First-principles data

Q: What does DFT-PBEsol give for ordered Ta0.5Nb0.5Ru [P4/mmm, no. 123]?
A: The resistivity times mean free path, ρλ (mean over directions) is 7.552 10⁻¹⁶ Ω m², the resistivity times mean free path, ρλ (in the basal plane) is 7.789 10⁻¹⁶ Ω m², the resistivity times mean free path, ρλ (along c) is 7.118 10⁻¹⁶ Ω m², the Poisson's ratio (Hill average) is 0.345, the longitudinal speed of sound in a polycrystal is 5.418 km/s and the transverse speed of sound in a polycrystal is 2.638 km/s.

Q: What does r²SCAN+rVV10 give for ZrCl3 [P-1]?
A: The volume is 24.8 Å³ per atom.
As measured, ZrCl3 (C2/m) has a volume of 40.84 Å³/atom (diffraction).

Task: estimate the EAM (force field) result for D022 TiAl3 (at 6 GPa) (remark: doubtful: it relaxed to a cell whose proportions differ from the given one's by over 8%).
Answer: volume 15.9 Å³ per atom

Task: estimate the DFT-PBE result for Na2ZrSe3 [C2/m, no. 12].
Answer: density 4.22 g/cm³, energy above competing phases -96 meV/atom and cohesive energy 4.02 eV/atom

Task: estimate the PW91 result for MgZnSSe [Pmm2, no. 25] (+2.4% biaxial strain in the (010) plane, other dimensions held).
Answer: calculated smallest direct gap 1.821 eV

Task: estimate the DFT-PBEsol result for L12 ScPd3 [Pm-3m, no. 221].
Answer: volume 15.3 Å³ per atom
In experiments on it, the volume is 15.79 Å³/atom (diffraction).

Q: What does DFT-r2SCAN give for CaGe3 [I4/mmm, no. 139]?
A: The energy of formation is -0.26 eV per atom.

Q: What does vdW-DF-C09 give for MgAg2Zn [Fm-3m]?
A: The density of states within about 0.2 eV of the Fermi level is 0.254 states/eV per atom and the mean Fermi velocity is 13.75 10⁵ m/s.

Task: estimate the DFT-r2SCAN result for TlSe-type TlInS2.
Answer: shear modulus 13 GPa and Young's modulus 34 GPa

Q: What does r²SCAN+U give for NiFe3MoO8 [Cm, no. 8] (remark: the magnetic order is undecided)?
A: The largest atomic moment is 3.78 μB, the magnetisation is 0.00 T and the lead of parallel spins over the best other order is -9 meV per magnetic atom.

Q: What does r²SCAN+rVV10 give for TlOCl [Pmmn]?
A: The volume is 20.9 Å³ per atom.

Task: estimate the PET-OMAD-S (machine-learned potential) result for ordered Hf0.375Ti0.625N [Pmmm, no. 47] (+1.6% uniaxial strain along [100]).
Answer: volume 10.3 Å³ per atom

Q: What does DFT-r2SCAN give for Pa3Ge [Pm-3m, no. 221]?
A: The bulk modulus is 114 GPa.

Task: estimate the DFT-HSE06 result for TlF [Pbcm, no. 57].
Answer: net moment 0.00 μB per atom

Q: What does DFT-PBE give for TiMoSi4 [F222, no. 22]?
A: The lattice constant a is 4.693 Å, the lattice constant b is 8.281 Å, the lattice constant c is 8.583 Å, the density is 5.101 g/cm³, the mean distance to the nearest neighbour is 2.522 Å and the shortest distance between two atoms is 2.500 Å.

Task: estimate the DFT-r2SCAN result for Ag3Pb2Mg2F11 [P-1, no. 2] (remark: without LO-TO splitting).
Answer: top optical phonon 523 cm⁻¹

Q: What does DFT-r2SCAN give for AgRuF6 [R-3, no. 148]?
A: The energy of formation is -1.83 eV per atom.

Q: What does G0W0@HSE06 give for rock-salt CsH [Fm-3m] (start: HSE06)?
A: The least direct gap by G0W0 from HSE06 is 4.85 eV and the excess of the least direct gap over the band gap by G0W0 from HSE06 is 0.00 eV.
When CsH (Fm-3m) is measured, the band gap is 4.4 eV (at zero pressure).

Q: What does DFT-r2SCAN give for Si: silicon with 1 Ga added and 3 Si removed, structure 998627?
A: The energy from the start is -0.62 eV.

Q: What does r²SCAN+rVV10 give for SnBr2 [I41/amd, no. 141]?
A: The calculated least direct gap is 1.38 eV.
Measurements on SnBr2 (Pnma) find a band gap of 3.4 eV (powder, 300 K, diffuse reflectance).

Task: estimate the a learned potential, quasi-harmonic to first order, on a structure that the potential relaxed and DFT didn't result for Li2RhBi [F-43m, no. 216].
Answer: mean linear thermal expansion at 300 K by a learned potential 16.0 10⁻⁶/K, mean linear thermal expansion from 300 to 1000 K by a learned potential 17.2 10⁻⁶/K, mean Grüneisen parameter at 300 K by a learned potential 1.59, thermal pressure coefficient at 300 K by a learned potential 3.70 MPa/K, thermal expansion along a at 300 K by a learned potential 16.0 10⁻⁶/K and thermal expansion along b at 300 K by a learned potential 16.0 10⁻⁶/K

Q: What does linear response in PBEsol give for Pd2ZnSb [Fm-3m, no. 225]?
A: The electron-phonon coupling λ is 0.73.

Task: estimate the DFT-PBE result for AlAs (-3% biaxial strain in the (001) plane, other dimensions held).
Answer: lowest optical phonon at the zone centre (negative if imaginary) 369.7 cm⁻¹

Task: estimate the DFT-r2SCAN result for NaYP2O7 [P21, no. 4].
Answer: energy of formation -2.87 eV per atom